DFT results

crystal	symmetry	case	method	remark	result	expt.
orthorhombic hafnium monosilicide	Cmcm	-	r2SCAN	-	bare intraband plasma frequency ħω_p 3.88 eV; lowest of the three principal unscreened plasma energies 3.67 eV; first (lowest) plasmon energy 19.21 eV; total solar absorptance of an opaque surface 45 %; luminous transmittance of a 10 nm thick film 27 %; spectral width of the hyperbolic regime 0.00 eV	-
triclinic PbCuAsO4	P-1	-	r2SCAN	-	energy separation between the two highest valence bands 0.42 eV	-
NiCd	Fd-3m	-	r2SCAN	-	volume 15.2 A^3/atom	volume 15.41 Å³/atom (293 K, diffraction)
rhombohedral Sr2NAt	R-3m	-	r2SCAN+rVV10	-	energy separation between the two highest valence bands 0.00 eV	-
trigonal NaCaLaCl6	P-31c	-	r2SCAN+rVV10	-	Vzz(Na) 0.169 ×10²¹ V/m²; ηQ(Na) 0.00; magnitude of e²qQ/h at the Na site 0.425 MHz; position of the highest-frequency peak in the sodium NQR spectrum 0.212 MHz; Vzz(Ca) 0.64 ×10²¹ V/m²; ηQ(Ca) 0.00	-
tetragonal Ag3Au4Ga	I4/mmm	-	r2SCAN	-	volume 17.2 A^3/atom	-
TaNi3 on AlN(10-10)	-	-	r2SCAN with HSE06 band edges	this method failed its lab check	electron barrier height 2.81 eV; hole barrier height 2.80 eV	-
Heusler Co2FeSn	Fm-3m	-	r2SCAN	-	magnetic moment per atom 1.50 μB per atom	Co2FeSn (Fm-3m): saturation moment per atom 1.295 μB (film, 5 K, magnetometry)
orthorhombic HfZrO2Se2	Pmm2	at 8 GPa	PBEsol	-	longest Hf–X distance (X = first-shell neighbor) 1.948 angstrom; change in cell volume -6.760 %	-
Cs2NbI5Br	I4mm	-	r2SCAN+rVV10	-	effective hole mass parallel to the ab plane 5.6 m_e; hole effective mass along [001] 24 m_e	-
monoclinic Sr6Ge2ON	P21/c	-	r2SCAN+rVV10	-	Vzz(Ge) -1.30 ×10²¹ V/m²; ηQ(Ge) 0.34; magnitude of e²qQ/h at the Ge site 6.18 MHz; position of the highest-frequency peak in the germanium NQR spectrum 1.02 MHz; Vzz(O) -0.08 ×10²¹ V/m²; ηQ(O) 1	-
triclinic C8H10N14O4	P-1	-	r2SCAN+rVV10	-	ΔEf 0.04 eV per atom	-
orthorhombic Pd2Cu3Au3	Immm	-	r2SCAN	-	ε1 at 633 nm -11; imaginary dielectric function ε2(633 nm) 14	-
orthorhombic dicesium cadmium tetrabromide	Pnma	-	HSE06	-	theoretical band-gap energy 4.51 eV	-
cubic Fr2NaMoBr6	Fm-3m	-	r2SCAN+U+rVV10	-	average Bader charge of Fr 0.86 e; average Bader charge of Na 0.88 e; average Bader charge of Mo 1.57 e; average Bader charge of Br -0.70 e	-
Sc2NbSbO8	Cmmm	on the lattice of Sc2BiSbO8	r2SCAN	-	mean NN distance 2.019 angstrom; Nb-site bond length averaged over the 6 nearest neighbours 2.026 angstrom	-
low quartz (silicon dioxide)	-	nearest-neighbor Al(Si)–Al(Si) pair	HSE06	-	association energy for EF = Ev + Eg/2 (positive = bound) -1.37 eV; association energy for n-type limit, EF = Ec (positive = bound) -1.37 eV	-
CsMgBi	Cmcm	-	r2SCAN	-	theoretical band-gap energy 0.79 eV	-
rhombohedral Ca3Au2Ga7	R-3m	-	r2SCAN	-	absorption cross section per unit volume of a small sphere in water from 400 to 700 nm 16 μm²/μm³; absorption cross section per unit volume of a small sphere in water from 700 to 1350 nm 3.8 μm²/μm³	-
hexagonal Dy3WO6(BO3)	P63	at 600 K	r2SCAN	-	median MFP of heat-carrying phonons 11 nm; median velocity of the phonons responsible for heat conduction 2.6 km s⁻¹; median τph (heat carriers) 3.5 ps	-
Nb2MnIn	P4/mmm	-1% biaxial strain in the (001) plane	PBEsol+DMFT	-	largest long-lived d-shell local moment in the paramagnetic state 0.308 μ_B; instantaneous d-shell moment (maximum over sites) 1.887 μ_B; m*/m_band 1.255	-
tetragonal Ga2TeSe4	I4/m	I(Se)	r2SCAN+rVV10 with HSE06 band edges	further charges may be stable	free-to-bound emission linewidth at 300 K (hole capture in charge state 0) 0.45 eV	-
Sr3InCrO6	R-3c	-	HSE06	-	electronic contribution to the dielectric constant 3.87; optical refractive index 1.97; birefringence Δn 0.138; reflectivity below the band gap 0.106; αe 17.7 Å³ per formula unit	-
hexagonal Sc3Mg	P63/mmc	-	r2SCAN	-	ΔEf 0.01 eV per atom	-
monoclinic Bi3ScS6	P21/m	-	r2SCAN+rVV10	-	elastic stiffness constant C11 60.5 GPa; elastic stiffness constant C12 23.7 GPa; elastic stiffness constant C13 36.6 GPa; elastic stiffness constant C22 97.7 GPa; elastic stiffness constant C23 32.1 GPa; elastic stiffness constant C33 81.8 GPa	-
rhombohedral As2Se2S	R-3m	electron transport	HSE06 + SOC	-	(S²σ/τ)_max at T = 300 K 9.7 ×10¹⁰ W/(m K² s); (S²σ/τ)_max at T = 600 K 38 ×10¹⁰ W/(m K² s); (S²σ/τ)_max at T = 900 K 77 ×10¹⁰ W/(m K² s)	-
GaRh5S8	F-43m	-	r2SCAN	-	CIE L* 72; CIELAB a* 2; b* value 3; metric chroma C*ab 4	-
PtAsSe	P213	-	r2SCAN	-	interband ε2 at 0.5 eV 74; interband ε2 at 0.75 eV 31; interband ε2 at 1 eV 12; interband ε2 at 1.25 eV 12; interband ε2 at 1.5 eV 10; interband ε2 at 2 eV 9.3	-
monoclinic gallium germanium telluride	C2/m	+2.25% uniaxial strain along [100], other dimensions held	r2SCAN+rVV10	-	theoretical band-gap energy 0.25 eV	-
K2NaAs	P63/mmc	-	r2SCAN+rVV10	-	mean K Bader volume 24.8 Å3; mean Na Bader volume 13.5 Å3; mean As Bader volume 63.6 Å3	-
tetragonal YNb2Pd9	I4/mmm	Co(Pd) (site 1 of 4), 1 in 18	optPBE-vdW	doubtful: it includes the strain energy of another functional's geometry	substitution energy 1.75 eV	-
tetragonal Ta4MoMn	P4/mmm	-	r2SCAN	-	ρ 14.85 g/cm³; energy relative to the most stable decomposition products 23 meV/atom; cohesive energy per atom 6.88 eV per atom; electronic density of states at the Fermi level N(EF) 0.56 per eV per atom	-